Within PBE+D3(BJ), antifluorite potassium telluride is found to have an average volume per atom of 43 Å³ per atom. Measurements on it find a volume of 45.15 Å³/atom (diffraction). Within PET-OMAD-S (machine-learned potential), SrCaZnN2 in Cmcm is found to have an average volume per atom of 17 Å³ per atom. Within PBEsol, vacancy-ordered double perovskite cesium hexachlorostannate in Fm-3m is found to have an average volume per atom of 31 Å³ per atom. Experimentally, it has a volume of 30.97 Å³/atom (diffraction). TaGe2 in Pnma was studied in r2SCAN+rVV10, where its average volume per atom equals 17 Å³ per atom. In the lab, TaGe2 (P6222) shows a volume of 15.79 Å³/atom (diffraction). TiNb2S6 in Cm was studied in optB86b-vdW, where its average volume per atom equals 19 Å³ per atom. Within r2SCAN+U, BeCoF6 in R-3 is found to have an average volume per atom of 9 Å³ per atom. Within r2SCAN+rVV10, CsLaSe2 in R-3m is found to have an average volume per atom of 36 Å³ per atom. Within PET-OMAD-S (machine-learned potential), B2 PdCu (under biaxial strain of -1.5% in the (110) plane) is found to have an average volume per atom of 13 Å³ per atom. In the lab, unstrained PdCu (Pm-3m) shows a volume of 13.34 Å³/atom (diffraction). hexagonal lanthanum oxysulfide was studied in LAK, where its average volume per atom equals 20 Å³ per atom. In the lab, it shows a volume of 19.70 Å³/atom (diffraction). Within PBEsol, FrHBr2 in C2/m is found to have an average volume per atom of 33 Å³ per atom. Within PBEsol, ZrTi2Ru in P4/nmm is found to have an average volume per atom of 17 Å³ per atom. Sr2MgSi2 in P4/mbm was studied in r2SCAN, where its average volume per atom equals 27 Å³ per atom.